Experimental results

Yb4Si2S3O7 (I41/amd, 128 atoms per cell, diffraction) by measurement -> volume of the unit cell 1775 Å³
Cu3PS4 (Pmn21, 16 atoms per cell, single crystal, 296 K, single-crystal XRD) by measurement -> volume of the unit cell 280.8 Å³